DFT results

Calculations on rhombohedral potassium thioantimonate [R3c] with r2SCAN yield a maximum thickness-shear electromechanical coupling coefficient k² of 15.0 %.
Calculations on orthorhombic sodium manganese chloride (Na$_{2}$MnCl$_{4}$) [Pbam] with r2SCAN+U yield a mass density of 2.55 g/cm3 and a signed distance to the hull of all other phases (positive above) of 8 meV/atom. In the lab, it shows a density of 2.54 g/cm³ (Sr2PbO4 type, single crystal, X-ray density).
Calculations on rhombohedral GdClF [R3m] with r2SCAN+rVV10 (remark: the magnetic order is undecided) yield a magnetic moment per atom of 2.7 μ_B/atom.
With r2SCAN, we obtain for monoclinic ordered Cs$_{0.5}$Li$_{0.5}$AsO$_{3}$ [C2] a mass density of 3.54 g/cm3 and a crystal binding energy relative to isolated atoms of 4.12 eV atom⁻¹.
Calculations on rhombohedral Ca$_{2}$PH [R$\bar{3}$m] with PBE yield a volume of 22 Å3/atom.
Calculations on zinc blende ZnSe [F$\bar{4}$3m] with r2SCAN yield an ion-clamped dielectric constant (r²SCAN) of 6.43. Experiment gives it an electronic permittivity of 5.9 (cubic).
Calculations on tetragonal lithium chromium selenide (LiCrSe$_{2}$) [I4$_{1}$/amd] with r2SCAN yield a mass density of 4.85 g/cm3, a signed distance to the hull of all other phases (positive above) of 138 meV/atom, a crystal binding energy relative to isolated atoms of 3.51 eV atom⁻¹ and a DOS at the Fermi level of 0.10 per eV per atom.
With r2SCAN, we obtain for rock salt lanthanum antimonide a mass density of 6.12 g/cm3, a crystal binding energy relative to isolated atoms of 4.77 eV atom⁻¹ and a DOS at the Fermi level of 0.059 per eV per atom. When it is measured, the cohesive energy is 913 kJ/mol (heats of formation).
Calculations on MgO [Fm-3m] (+1.2% biaxial strain in the (001) plane) with rigid-ion Morse (force field) yield a volume of 10 Å3/atom. Experiment gives unstrained MgO (Fm-3m) a volume of 9.34 Å³/atom (296 K, diffraction).
Calculations on rhombohedral MnGeF$_{6}$ [R$\bar{3}$] with r2SCAN yield a mass density of 3.94 g/cm3, a signed distance to the hull of all other phases (positive above) of -121 meV/atom and a crystal binding energy relative to isolated atoms of 4.33 eV atom⁻¹.
Calculations on rock salt cesium fluoride [Fm$\bar{3}$m] (external pressure of 2 GPa) with PBE (remark: doubtful) yield a coefficient of linear expansion at room temperature averaged over the three principal axes of 25.66 10⁻⁶/K and a mode-averaged Grüneisen parameter at room temperature of 1.547. Experiment gives CsF (Fm-3m) at ambient pressure a linear thermal expansion coefficient of 32 10⁻⁶/K (295 K) and a Grüneisen parameter of 1.49 (expansion).
Calculations on cubic FeSiAs [F$\bar{4}$3m] with PBE yield a frequency of the lowest Γ-point optical mode (negative values denote imaginary frequencies) of 171.3 cm⁻¹.
With PET-OMAD-S (machine-learned potential), we obtain for shandite-type Ni$_{3}$Pb$_{2}$Se$_{2}$ a Voigt–Reuss–Hill shear modulus of 24.45 GPa, a polycrystalline Young's modulus (Hill) of 64.86 GPa, a C$_{11}$ of 86.07 GPa, a C$_{12}$ of 47.88 GPa, a C$_{13}$ of 49.50 GPa and a C$_{33}$ of 96.30 GPa.
With r2SCAN, we obtain for cubic francium lead fluoride (Fr$_{2}$PbF$_{4}$) [Fd$\bar{3}$m] a magnetic moment per atom of 0.0 μ_B/atom.
With r2SCAN+U, we obtain for trigonal yttrium manganese oxide (Y$_{2}$Mn$_{6}$O$_{9}$) [P$\bar{3}$1m] a site magnetic moment (max.) of 4.20 μB, a magnetisation μ$_{0M}$ of 0.00 T and a min(E$_{non}$-FM) − E$_{FM}$ of -37 meV per magnetic atom.
With r2SCAN, we obtain for cubic sodium gold antimonide (NaAu$_{2}$Sb) [Fm$\bar{3}$m] an enthalpy of formation of -0.2 eV atom⁻¹.
Calculations on monoclinic ordered Na$_{0.4}$Li$_{0.6}$BO$_{2}$ [P2$_{1}$/c] (gap: HSE06, wavelength: 589, thickness: 500) with r2SCAN with independent particles and HSE06's gap yield a variation of the optical absorption onset with polarisation of 0.62 eV, an absorption coefficient at 589 nm of 0.00 per μm, an IPA optical dielectric constant of 2.44 and a constringence of 73.4.
Calculations on trigonal Li$_{5}$SeS$_{2}$ [P3m1] with r2SCAN yield a mass density of 2.20 g/cm3, a signed distance to the hull of all other phases (positive above) of 68 meV/atom and a crystal binding energy relative to isolated atoms of 3.37 eV atom⁻¹.
With r2SCAN, we obtain for rhombohedral silver scandium sulfide (AgScS$_{2}$) [R$\bar{3}$m] a volume of 19 Å3/atom.
With r2SCAN+rVV10, we obtain for tetragonal lithium silver iodide (LiAgI$_{2}$) [P$\bar{4}$m2] a volume of 33 Å3/atom.
With r2SCAN, we obtain for tetragonal europium hydride chloride [P4/nmm] a shear modulus of 28.6 GPa and a Young's modulus of 71 GPa.
With PBEsol, we obtain for delta′-LiAl$_{3}$ a mean density of states in a window of roughly ±0.2 eV centred on E$_{F}$ of 0.314 states/eV per atom and a mean magnitude of the group velocity on the Fermi surface of 11.93 10⁵ m/s.
With r2SCAN+rVV10 with independent particles and HSE06's gap, where absorption reaches 1 per μm, we obtain for monoclinic rubidium gold bromide (RbAuBr$_{3}$) [C2/m] (remark: by direct transitions alone, 0.09 eV above the indirect gap) an absorption onset (α = 1 μm⁻¹) of 0.85 eV.
Calculations on monoclinic BeP$_{2}$O$_{4}$F$_{4}$ [C2/c] with r2SCAN yield an enthalpy of formation of -2.8 eV atom⁻¹.